Ionization energy
- silver: 7.58 eV
- cadmium: 8.99 eV